Computed values

Task: estimate the r²SCAN result for PdAu4Zn5 (P4/mmm).
Answer: bulk modulus 140 GPa

Task: estimate the OFR2 result for a neutral In_i center in CaIn2PbCl6 (R3) (simulation box of 30 atoms).
Answer: total magnetic moment per cell 0.985 μ_B and maximum local spin moment 0.178 μ_B

Q: What does r²SCAN give for Fr2ThF7 (C2/c)?
A: The total magnetic moment per atom is 0.10 μB/atom.

Task: estimate the r²SCAN result for CaAg2 (P6/mmm).
Answer: bulk modulus 48 GPa

Task: estimate the BEEF-vdW result for TlO (I4/mmm).
Answer: volume 22.0 Å3/atom

Q: What does r²SCAN give for TiTaAlC (P-6m2)?
A: The Ti 3d partial density of states at the Fermi level per eV per Ti atom is 0.73, the Ta 5d partial density of states at the Fermi level per eV per Ta atom is 0.37, the Al 3p partial density of states at the Fermi level per eV per Al atom is 0.12 and the C 2p partial density of states at the Fermi level per eV per C atom is 0.035.

Task: estimate the r2SCAN with HSE06 band edges result for a V_Cd center in chalcopyrite cadmium silicon arsenide (I-42d) (growth conditions giving the lowest defect formation energy) (remark: further charges may be stable).
Answer: defect formation energy at the valence band maximum (q = +2) 2.63 eV, defect formation energy at the valence band maximum (q = -1) 2.37 eV and defect formation energy at the valence band maximum (q = -2) 2.57 eV

Task: estimate the r²SCAN result for CePd6Bi (P4/mmm).
Answer: unscreened intraband plasma energy 3.02 eV, minimum unscreened plasma energy over polarizations 1.94 eV, lowest plasmon energy 21.34 eV, solar absorptance at zero transmittance 44 %, luminous transmittance of a 10 nm thick film 20 % and hyperbolic bandwidth 0.00 eV

Task: estimate the optB86b-vdW result for Ho3SnTe2 (Immm).
Answer: density 8.40 g cm⁻³, energy above the lowest-energy combination of other phases -13 meV per atom and total DOS at the Fermi energy 0.32 per eV per atom

Task: estimate the r²SCAN result for Ti4NbIn5 (P4/mmm).
Answer: nearest-neighbour spacing d(In–In) 2.98 Å, nearest-neighbour spacing d(Nb–Nb) 2.98 Å and nearest-neighbour spacing d(Ti–Ti) 2.98 Å

Q: What does r²SCAN give for Na3LaTi2Nb2O12 (C2)?
A: The energy spacing of the two uppermost valence bands is 0.14 eV.

Task: estimate the r2SCAN shifted to the HSE06 gap result for K3NpO4(O2)2 (P21/c).
Answer: calculated onset–gap separation (E_onset − E_gap) 0.04 eV, direct absorption onset at α = 10 μm⁻¹ 2.76 eV, direct-transition absorption coefficient α(589 nm) 0.00 per μm and limiting efficiency of a 0.5-micrometre-thick solar cell based on the direct absorption spectrum 10.2 %

Task: estimate the r2SCAN+U result for TiV3O9 (Cc).
Answer: E_above_hull 46 meV per atom and density 2.85 g cm⁻³

Task: estimate the r2SCAN+rVV10 with HSE06 band edges result for a V_As center in chalcopyrite cadmium germanium arsenide (remark: further charges may be stable).
Answer: number of unpaired electrons (q = 0) 1 and number of unpaired electrons (q = -1) 0.00

Task: estimate the r²SCAN result for Ca2BiO2(AsO4) (Cmc21) (at 600 kelvin).
Answer: phonon frequency below which 50% of the heat is carried 46 cm⁻¹ and phonon frequency below which 90% of the heat is carried 343 cm⁻¹

Q: What does r²SCAN give for MgPdZn (Amm2)?
A: The electron-phonon interaction constant lambda is 0.266 and the electronic mean free path ℓ at 300 K is 16.45 nm.

Task: estimate the r²SCAN result for Sc5MgZn6 (Immm).
Answer: density of electronic states at εF 0.59 per eV per atom

Q: What does r²SCAN give for ScZrRuGa (P4mm)?
A: The interband contribution to ε2 at 0.5 eV is 13, the interband contribution to ε2 at 0.75 eV is 29, the interband contribution to ε2 at 1 eV is 34, the interband contribution to ε2 at 1.25 eV is 35, the interband contribution to ε2 at 1.5 eV is 34 and the interband contribution to ε2 at 2 eV is 29.

Q: What does optB86b-vdW give for Nb2PdTe4 (C2/m)?
A: The calculated electronic band gap is 0.00 eV.

In experiments on NiCl2 (R-3m), a = 3.465, c = 17.304 Å (single crystal, single-crystal X-ray diffraction).
Q: What does r2SCANh give for CdCl2-type nickel chloride?
A: The lattice parameter along the a axis is 3.475 Å and the c-axis lattice parameter is 18.040 Å.

Task: estimate the r2SCAN+rVV10 result for a film of LaZn5(10-10) on CaTiO3(010) (remark: this method failed a lab check: work of separation).
Answer: work per unit area to separate the interface into two free surfaces 1.60 J/m2

Task: estimate the r²SCAN result for CoRh4Al5 (P4/m).
Answer: resistivity ρ at 300 K 5.5 μΩ cm

Q: What does vdW-DF2 give for SrAu2In (R-3m)?
A: The D(E) averaged from about 0.4 eV below to about 0.4 eV above EF is 0.481 states/eV per atom.

Q: What does r2SCAN with HSE06 band edges give for a Si_Ga center in BiGaTeO6 (P312) (growth conditions giving the lowest defect formation energy)?
A: The defect formation energy with EF halfway between the VBM and CBM is 0.96 eV.

Q: What does r2SCAN+U give for Ag2VF6 (P21/c)?
A: The density of states effective mass for electrons is 9.1 m₀, the conduction band effective density of states Nc at 300 K is 6.9e+20 cm^-3, the energy offset of the next same-spin conduction band is 0.00 eV, the spin splitting between the conduction band edges is 0.77 eV, the effective mass (holes) is 18 m₀ and the valence-band density-of-states effective mass is 13 m₀.

Q: What does r²SCAN give for Sr2GaGeN (P21/m) (at 300 K)?
A: The lattice contribution to the thermal conductivity parallel to a is 3.4 W m-1 K-1, the b-axis lattice thermal conductivity is 5.5 W m-1 K-1 and the κ_lat (c axis) is 2.5 W m-1 K-1.

As measured, TaOI2 (C2/m) has a volume of 26.61 Å³/atom (293 K, diffraction).
Q: What does rVV10 give for TaOI2 (C2/m)?
A: The volume is 27.4 Å3/atom.

Task: estimate the r²SCAN result for Tb2AuAl6Si4 (R-3m).
Answer: per-atom electron population of the occupied Si(3p) states 3.2 and silicon 3p band centre (filled states only, Fermi level at zero) -3.46 eV

Q: What does HSE give for electrons in Dy2O2(SO4) (C2/c)?
A: The maximum PF/τ at 300 K is 5.1 ×10¹⁰ W/(m K² s), the maximum PF/τ at 600 K is 14 ×10¹⁰ W/(m K² s) and the maximum PF/τ at 900 K is 21 ×10¹⁰ W/(m K² s).

Task: estimate the r²SCAN result for Sr4Ga(CN2)N3 (P21/c).
Answer: c-axis hole effective mass 0.75 m₀ and mh* along b 0.79 m₀

Q: What does r²SCAN give for Y2NS (R3m)?
A: The plasma frequency is 2.61 eV, the rms Fermi velocity ⟨v_F²⟩^(1/2) is 4.29 ×10⁵ m/s, the ρλ is 31.6 ×10⁻¹⁶ Ω m², the minimum unscreened plasma frequency is 1.83 eV, the plasma frequency along the direction where it is highest is 2.92 eV and the electrical resistivity times electron mean free path (ρ·λ) for transport along the best axis is 25.7 ×10⁻¹⁶ Ω m².

Task: estimate the r2SCAN+rVV10 result for the (0001) surface of Ba2N (R-3m) (ending in Ba over N).
Answer: workfunction 3.18 eV